formula, symmetry, system, functional, remark, result, measured
Sc2WSi2, "P4/mbm, #127", -, DFT (r2SCAN), -, bare conduction-electron plasma energy E_p 3.08 eV; minimum unscreened ħω_p over polarizations 3.03 eV; energy of the lowest plasmon mode 18.05 eV; fraction of incident sunlight absorbed by an opaque specimen 49 %; visible transmittance T_vis at a film thickness of 10 nm 25 %; hyperbolic window width 0.00 eV, -
Pb3S2Te, "P63mc, #186", -, DFT-LDA, -, CBM effective mass 1.52 m0, -
Pd3C, "P6322, #182", -, DFT (r2SCAN), -, reflectivity R(λ = 589 nm) 50.75 %; extinction coefficient at 589 nm 2.848; extinction coefficient at 193 nm 1.758, -
Ag2Ga2Se3S, "C2, #5", temp. 300 K, DFT (r2SCAN), -, upper cut-off frequency enclosing 50% of the integrated spectral thermal conductivity κ(ω) 34 cm-1; upper cut-off frequency enclosing 90% of the integrated spectral thermal conductivity κ(ω) 132 cm-1, -
K3PbCu2F9, "P-3m1, #164", -, DFT (r2SCAN), -, DOS(E_F) (with SOC) 0.12 per eV per atom, -
CdAl4Sb4S, "R3m, #160", -, r²SCAN+rVV10 and r²SCAN, -, mean polar LO phonon energy 32 meV, -
F-43m BeTe(110)/I41/amd BaCu2O2(100) heterojunction, -, -, r²SCAN+rVV10 with HSE06 band edges, -, valence band step from BaCu2O2 to BeTe -0.670 eV; conduction band step from BaCu2O2 to BeTe -0.870 eV, -
CaLaCd4, "Imm2, #44", -, DFT (r2SCAN), -, average energy of a set of vacancies 1.35 eV, -
Si(SeO3)2, P21/c, -, DFT (r2SCAN), -, average phonon frequency of the Si atoms 491 cm-1; average phonon frequency of the Se atoms 265 cm-1; average phonon frequency of the O atoms 504 cm-1, -
R-3m KYS2(10-14) on R-3m KLuS2(10-14), -, -, r²SCAN+rVV10, -, work of interfacial separation 1.12 J m-2; shortest interatomic distance across the interface 2.71 angstrom; interface dipole potential -0.0935 eV, -
AlAs (aluminum arsenide), -, +1.5% equibiaxial strain in (001), DFT (r2SCAN), -, "lowest Γ-point phonon frequency excluding acoustic modes (imaginary reported as negative) 350.6 cm-1; κ_l,avg (300 K) 98.86 W/(m·K); phonon thermal conductivity κ_ph in the plane normal to c at 300 K 100.6 W/(m·K); c-axis κ_lat at 300 K 95.45 W/(m·K); directionally averaged lattice thermal conductivity at 300 K without isotope scattering 98.86 W/(m·K)", "unstrained AlAs (F-43m): thermal conductivity = 98 W/(m K) (300 K), thermal conductivity = 91 W/(m K) (300 K, handbook value); unstrained AlAs (zincblende, F-43m): thermal conductivity = 91 W/(m K) (298 K)"
Sr2Pb2CuFeO6, "Pnc2, #30", -, r²SCAN+U, -, spontaneous electric polarisation (P_s) 15.4 μC/cm²; upper-bound estimate of the polarization reversal barrier E_b 2.2 meV atom⁻¹; potential-well depth of the polar phase (upper limit) 2.2 meV atom⁻¹; upper bound on the ideal switching field 2.3 MV/cm; energy difference ΔE (non-polar reference minus polar structure) 2.2 meV atom⁻¹, -
geikielite (magnesium titanate), -, "Cu at the Ti position (Cu_Ti), 12.5% Cu doping", hybrid DFT (HSE06), "doubtful: the cells may be in different spin or electronic states, so their differences needn't come from the stated change", calculated largest E_g near the Fermi energy 2.734 eV; calculated energy separation between the highest filled and lowest empty states 0.967 eV; max. atomic spin moment m_s 0.502 Bohr magnetons, undoped MgTiO3 (R-3): band gap = 3.7 eV (298 K)
Ag6ZnAl, "P4/mmm, #123", -, DFT (r2SCAN), -, lightness in the CIE L*a*b* color space 90; redness (a*) -5; b* 7; C*_ab 8, -
amorphous Hf48Sr22Al20Ba10 oxide, -, -, r²SCAN+rVV10, a learned potential made the glass, dens. 6.60 g/cm³, -
Fe7O2F14, "P-1, #2", -, hybrid DFT (HSE06), -, calculated smallest direct gap 1.45 eV, -